Simulation summary

Calculations on CaLa2Au3 in Cmmm with r²SCAN yield a unscreened plasma energy of free electrons of 4.66 eV, a least unscreened plasma energy over polarisations of 3.94 eV, a lowest plasmon of 11.19 eV, a plasmonic quality −ε1/ε2 at 633 nm of 0.54, a sunlight absorbed by an opaque piece of 36 % and a daylight through a 10 nm film of 42 %.
Calculations on Li2ReBr6 in P-31m with r²SCAN+rVV10 yield a barrier to sliding of 1.11 meV/Å² and a barrier to sliding, at the harder gap if there are two of 1.11 meV/Å².
Calculations on Li replacing Zn in BiZn2VO6 in P-1 (site multiplicity 2, Wyckoff letter i, coordinates 0.28, 0.39, 0.67) with DD-RSH-CAM yield a transition level above valence band (+1/0) of 1.11 eV, a transition level below conduction band (+1/0) of 4.06 eV, a transition level above valence band (0/-1) of 1.79 eV and a transition level below conduction band (0/-1) of 3.39 eV.
Calculations on Ta6MoRh in Cmmm with HSE06 yield an elastic Debye temperature of 262.6 K.
With r²SCAN with HSE06 band edges, we obtain for the Mo/c-BN (110) interface (remark: this method failed its lab check) an electron barrier of 3.03 eV and a hole barrier of 2.75 eV.
With r²SCAN, we obtain for Na4Bi3InS8 in R-3m an electrons per atom (filled shells, S 3p) of 4.9 and a band centre from the valence band top (filled shells, S 3p) of -1.93 eV.
Calculations on Fe5Ir4 in I4/mmm with r²SCAN yield a bulk modulus of 230 GPa.
With r²SCAN, we obtain for MoCoAs in Pnma a field gradient Vzz (Mo) of -7.34 ×10²¹ V/m², a field gradient's asymmetry (Mo) of 0.13, a quadrupole coupling size (Mo) of 3.91 MHz, a highest NQR line (Mo) of 1.17 MHz, a field gradient Vzz (Co) of -0.52 ×10²¹ V/m² and a field gradient's asymmetry (Co) of 0.55.
Calculations on holes in In2Se2S in I41md with r²SCAN+SOC yield a Seebeck coefficient at 300 K (doping 1e+18 per cm³) of 519 μV/K, a Seebeck coefficient at 300 K (doping 1e+19 per cm³) of 329 μV/K, a Seebeck coefficient at 300 K (doping 1e+20 per cm³) of 178 μV/K and a Seebeck coefficient at 300 K (doping 1e+21 per cm³) of 75 μV/K.
With r²SCAN, we obtain for LiTlNpS3 in Cmcm a hole mass (along a) of 1.3 m_e and a hole mass (along c) of 2.5 m_e.
With r²SCAN, we obtain for La2Ni2In in P4/mbm an electron phonon coupling lambda of 0.71, a three lowest branches share of lambda of 21 %, a superconducting temperature of 2.6 K, a superconducting temperature anisotropic of 2.6 K, a superconducting temperature by McMillan's formula of 2.8 K and a superconducting temperature by Allen and Dynes formula of 2.9 K. In experiments on La2Ni2In (P4/mbm), the electron–phonon coupling constant is 0.46 (single crystal, by McMillan's formula, McMillan equation) and the superconducting temperature is 0.89 K (on a single crystal).
Calculations on Ca2SnSe3 in P-3m1 with PET-OMAD-S (machine-learned potential) yield a bulk modulus of 51 GPa.
With r²SCAN, we obtain for Sr2La4Mg2RuO12 in P4/nmm a states at the Fermi level of 0.067 per eV per atom.
Calculations on Ca on Ga's site next to Sc on Ga's site in wurtzite GaN in P63mc with r²SCAN yield a binding energy (positive if they attract) (Ca_Ga(0) + Sc_Ga(0) → Ca_Ga–Sc_Ga(0)) of 0.01 eV and a binding energy (positive if they attract) (Ca_Ga(-1) + Sc_Ga(0) → Ca_Ga–Sc_Ga(-1)) of 0.03 eV.
With r²SCAN, we obtain for a (101) slab of Cu2AlBSe4 in I-4 a surface energy of 0.38 J/m2.
Calculations on a defect pair of Ag replacing Zn and a vacancy on the Zn sublattice in cubic ZnS with HSE06 (remark: Ag_Zn–v_Zn can rearrange into a lower defect; shallow levels aren't counted) yield a lowest stable charge of -3 e.
Calculations on VFePt2 in P4/mmm with r²SCAN yield a plasma frequency of 4.73 eV, a rms Fermi velocity of 4.57 ×10⁵ m/s, a resistivity times mean free path of 10.5 ×10⁻¹⁶ Ω m², a lowest plasma frequency of 2.64 eV, a highest plasma frequency of 5.49 eV and a resistivity times mean free path along best axis of 7.81 ×10⁻¹⁶ Ω m².
Calculations on Er replacing Ag in AgCuAl2O4 in P-6m2 (under the most favorable growth conditions for the defect) with r²SCAN with HSE06 band edges (remark: further charges may be stable) yield a formation energy with Fermi level at valence band top (charge +2) of 4.08 eV, a formation energy with Fermi level at valence band top (charge +1) of 5.18 eV and a formation energy with Fermi level at valence band top (charge 0) of 6.79 eV.
With r²SCAN+SOC, we obtain for post-perovskite CaPtO3 a undoped conductivity over relaxation time (a, 900 K) of 0.00093 ×10¹⁸ per Ω m s, a undoped conductivity over relaxation time (b, 900 K) of 0.00063 ×10¹⁸ per Ω m s and a undoped conductivity over relaxation time (c, 900 K) of 0.00070 ×10¹⁸ per Ω m s.
Calculations on Na2Si2O5 in P21/c with r²SCAN yield a density of 2.59 g/cm³, an energy above competing phases of -11 meV/atom and a cohesive energy of 5.58 eV/atom. Measurements on it find a density of 2.48 g/cm³ (natrosilite (β), measured specific gravity).
Calculations on CaCu2Si2 in I4/mmm with r²SCAN yield a density of states within about 0.2 eV of the Fermi level of 0.288 states/eV per atom.
Calculations on CoPt4Ni4 in I4/mmm with PBEsol yield a density of states within about 0.4 eV of the Fermi level of 1.404 states/eV per atom, a spin polarisation near the Fermi level of -49.17 % and a largest spin moment on one atom of 1.827 μB.
With r²SCAN, we obtain for Mg2Zr3O8 in C2/m a lattice constant a of 9.978 Å, a lattice constant b of 6.271 Å and a lattice constant c of 5.467 Å.
With HSE06, we obtain for CuCm2(SO4)2(TeO3)2 in P-1 a computed band gap of 4.36 eV.
With LDA, we obtain for Zr2Fe2Al in Immm a density of states within about 0.2 eV of the Fermi level of 0.758 states/eV per atom.
With r²SCAN+rVV10, we obtain for CrSnSe3 in P21/m an elastic constant (C46) of -2.4 GPa.
Calculations on GaH2Cl3 in Cmcm with r²SCAN+SOC yield a valence spin splitting of 0.00 meV, a valence spin splitting coefficient α of 0.00 eV Å, a conduction spin splitting of 0.00 meV and a conduction spin splitting coefficient α of 0.00 eV Å.
With HSE06+BSE, we obtain for Xe in Im-3m (at a pressure of 1.5 GPa) a binding energy of the lowest direct exciton of 0.882 eV, an energy of the lowest bright exciton of 6.592 eV and a refractive index at 589 nm with excitons of 1.765. As measured, Xe (solid, Fm-3m) at ambient pressure has an exciton binding energy of 1 eV (Γ(3/2) exciton series, VUV absorption exciton series) and a refractive index of 1.49 (40 K).
With r²SCAN+U, we obtain for Cs2KFeF6 double perovskite a bulk modulus of 40 GPa.
With r²SCAN, we obtain for BiScO3 in R3m an electrons per atom (filled shells, O 2p) of 5.0 and a band centre from the valence band top (filled shells, O 2p) of -1.97 eV.
With HSE06+SOC, we obtain for 3R-WSe2 a undoped conductivity over relaxation time (900 K) of 0.0023 ×10¹⁸ per Ω m s.
With r²SCAN, we obtain for HfTa4Nb3 in P4/mmm an absorption of a small sphere in water (400 to 700 nm) of 18 μm²/μm³ and an absorption of a small sphere in water (700 to 1350 nm) of 3.5 μm²/μm³.